* C4 Mo1 Nb1 Ta2 [P4/mmm]: DFT (PBEsol) min. optical phonon freq. at Γ (imag. as negative) 109.6 cm^-1
* Ni5 Ta1 [P-62m]: PET-OMat-S (machine-learned potential) min. optical phonon freq. at Γ (imag. as negative) 134.9 cm^-1
* Hg6 Mg1 Te7 [R3m], uniaxial [0001] strain of +1.6%: DFT (PBEsol) min. optical phonon freq. at Γ (imag. as negative) 13.04 cm^-1
* Ni2Ge (dinickel germanide) [P6_3/mmc], -1% biaxial strain parallel to (0001): DFT (r2SCAN) min. optical phonon freq. at Γ (imag. as negative) 96.65 cm^-1
* Bi1 Cu1 S2 [Pnma], uniaxial [001] strain of -0.8%: DFT (PBEsol) min. optical phonon freq. at Γ (imag. as negative) 25.35 cm^-1, direction-averaged lattice contribution to the thermal conductivity at 300 K 2.763 W/m·K, directionally averaged lattice thermal conductivity at 300 K without isotope scattering 2.767 W/m·K; vs measured: unstrained Bi1 Cu1 S2 (Pnma): thermal conductivity 0.5 W/(m K) (300 K)
* Cd3 Mn1 Se4 [R3m]: DFT (PBEsol) (remark: not the ground state) min. optical phonon freq. at Γ (imag. as negative) 26.88 cm^-1
* Al1 F5 Mn1 [Immm], +2.4% biaxial strain parallel to (100): hybrid DFT (HSE06) min. optical phonon freq. at Γ (imag. as negative) 91.90 cm^-1
* As1 S1 Sn2 [R-3m], uniaxial [11-20] strain of -2.4%: DFT (PBEsol) min. optical phonon freq. at Γ (imag. as negative) 52.74 cm^-1
* Cu2CdGeS2Se2 [Fmm2], -2.4% biaxial strain in the (001) plane: PET-OMAD-S (machine-learned potential) min. optical phonon freq. at Γ (imag. as negative) 48.84 cm^-1
* Cu2 Mg1 S4 Si1 [I-42m], +0.75% biaxial strain parallel to (001): r²SCAN+D3(BJ) min. optical phonon freq. at Γ (imag. as negative) 87.97 cm^-1, one-third of the trace of the high-frequency dielectric tensor 6.076, long-wavelength index of refraction (isotropic average) 2.465, double refraction (ne − no) 0.069
* YHfAg4 [Cmmm]: PET-OMat-S (machine-learned potential) min. optical phonon freq. at Γ (imag. as negative) 29.45 cm^-1
* ordered Zr2.5Ti0.5Sn [I4/mmm], shear strain of +1.5% between the [001] and [110] directions: DFT (r2SCAN) min. optical phonon freq. at Γ (imag. as negative) 43.09 cm^-1
* Cd3 S1 Se3 Sn1 [R3m], at p = 1 GPa: DFT (PBEsol) min. optical phonon freq. at Γ (imag. as negative) 52.14 cm^-1
* Ag1 V1 [P4/nmm]: DFT (PBEsol) min. optical phonon freq. at Γ (imag. as negative) 51.17 cm^-1
* MgCdZnTe3 [R3m]: DFT-LDA min. optical phonon freq. at Γ (imag. as negative) 27.34 cm^-1
* Cu1 Ga1 O6 W2 [R3], +0.8% biaxial strain parallel to (0001): DFT (r2SCAN) min. optical phonon freq. at Γ (imag. as negative) -248.6 cm^-1
* Ba2 S1 Se1 Te2 [P1], +1.2% biaxial strain parallel to (001): DFT (PBEsol) min. optical phonon freq. at Γ (imag. as negative) 30.43 cm^-1
* Al3 As5 B1 Ga1 [Imm2]: SevenNet-0 (machine-learned potential) min. optical phonon freq. at Γ (imag. as negative) 62.75 cm^-1
* hcp gold [P6_3/mmc]: EAM (force field) min. optical phonon freq. at Γ (imag. as negative) 46.96 cm^-1
* Ba2 La1 O6 Ru1 [R-3], uniaxial [0001] strain of +1%: PET-OMat-S+D3(BJ) (machine-learned potential) (remark: not the ground state) min. optical phonon freq. at Γ (imag. as negative) -28.02 cm^-1
* Ag2 Cu3 Pt1 [P-6m2]: hybrid DFT (HSE06) min. optical phonon freq. at Γ (imag. as negative) 37.99 cm^-1
* Cu3Au-type PtNi3, +1% biaxial strain parallel to (001): MEAM (force field) min. optical phonon freq. at Γ (imag. as negative) 155.7 cm^-1
* Li2 O5 Sc2 Se2 Sr3 [I4/mmm]: MACE-MPA-0 (machine-learned potential) min. optical phonon freq. at Γ (imag. as negative) -63.16 cm^-1
* BaN6 (barium azide) [Fddd]: SevenNet-0 (machine-learned potential) min. optical phonon freq. at Γ (imag. as negative) 61.29 cm^-1
* BaZrO3 (barium zirconate) [I4/mcm]: DFT (PBEsol) min. optical phonon freq. at Γ (imag. as negative) 23.80 cm^-1, one-third of the trace of the high-frequency dielectric tensor 4.942, long-wavelength index of refraction (isotropic average) 2.223, double refraction (ne − no) 0.011; vs measured: BaZrO3 (Pm-3m): electronic permittivity 4
* Hf1 S3 Se1 Zr1 [Pm], uniaxial [001] strain of -1%: r²SCAN+D3(BJ) min. optical phonon freq. at Γ (imag. as negative) 66.19 cm^-1
* B1 In3 N2 P2 [P-4m2], biaxially strained by +1.5% in the (001) plane, cell otherwise fixed: DFT (r2SCAN) min. optical phonon freq. at Γ (imag. as negative) 74.99 cm^-1
* Cd2 Hg1 S2 Te1 [Imm2]: Stillinger-Weber (force field) min. optical phonon freq. at Γ (imag. as negative) 67.58 cm^-1
* BaTa2O6 [Pbam]: PET-OMat-S+D3(BJ) (machine-learned potential) min. optical phonon freq. at Γ (imag. as negative) 50.47 cm^-1
* Bi1 Ca2 O6 Sb1 [R-3]: MACE-MPA-0 (machine-learned potential) min. optical phonon freq. at Γ (imag. as negative) 114.0 cm^-1
* Al4 Co1 Cu1 Ir2 [C222]: DFT (PBEsol) min. optical phonon freq. at Γ (imag. as negative) 91.04 cm^-1
* Cl6 K1 Li1 Pd1 [P312]: DFT (r2SCAN) min. optical phonon freq. at Γ (imag. as negative) 46.28 cm^-1, one-third of the trace of the high-frequency dielectric tensor 3.313, long-wavelength index of refraction (isotropic average) 1.820